Ni2AuIn [P4/mmm] was studied in r²SCAN, where its V/N equals 14.4 Å^3/atom.
Within r2SCAN+rVV10, C16H20O3 [P-1, #2] is found to have a V/N of 8.4 Å^3/atom.
In2O3 [Pnma, #62] was studied in PET-MAD-S 1.6 (machine-learned potential), where its V/N equals 11.9 Å^3/atom. In experiments on In2O3 (R-3c), the volume is 12.61 Å³/atom (diffraction).
Within r²SCAN, Sc3Ru2Ga [P4/mmm, #123] is found to have a V/N of 17.1 Å^3/atom.
Within HISS, Zr2B [R3m, #160] is found to have a V/N of 17.1 Å^3/atom.
Sr3Cu2Ga7 [C2/m, #12] was studied in GGA-PBEsol, where its V/N equals 19.6 Å^3/atom.
Within r2SCAN+U, SrCa2CuFe2O7 [P4/mmm, #123] is found to have a V/N of 12.1 Å^3/atom.
Within r2SCAN+D3(BJ), Zr3TaSe7Te [Cm] is found to have a V/N of 25.3 Å^3/atom.
Within GGA-PBEsol, YbScRh2Te2 [P-4m2, #115] (-1% biaxial strain in the (001) plane) is found to have a V/N of 20.7 Å^3/atom.
Within LDA, Ru5Ni [P-6m2, #187] is found to have a V/N of 12.7 Å^3/atom.
CsRb3Cu2O4 [Amm2] was studied in GGA-PBEsol, where its V/N equals 22.7 Å^3/atom.
Ni12AlAs3 [P4/mmm, #123] was studied in HSEsol, where its V/N equals 10.7 Å^3/atom.
BaMg2CoH8 [P-3m1, #164] was studied in r²SCAN, where its V/N equals 10.2 Å^3/atom.
Within r²SCAN, Ba2Mg6PdZn [Fm-3m] is found to have a V/N of 28.2 Å^3/atom.
ZnPt2RhO6 [Cmmm, #65] was studied in r²SCAN, where its V/N equals 11.1 Å^3/atom.
Cs3La2AcSe6 [C2/m, #12] was studied in r2SCAN+rVV10, where its V/N equals 36.5 Å^3/atom.